Simulation summary

Formula	Symmetry	lab value	Theory	Result
NpCd2CuO6	C2/m	-	r2SCAN+U	calculated energy gap 1.45 eV
MoBi2O6	Pbca	volume = 13.62 Å³/atom (diffraction)	DFT-r2SCAN	average volume per atom 13.4 Å3/atom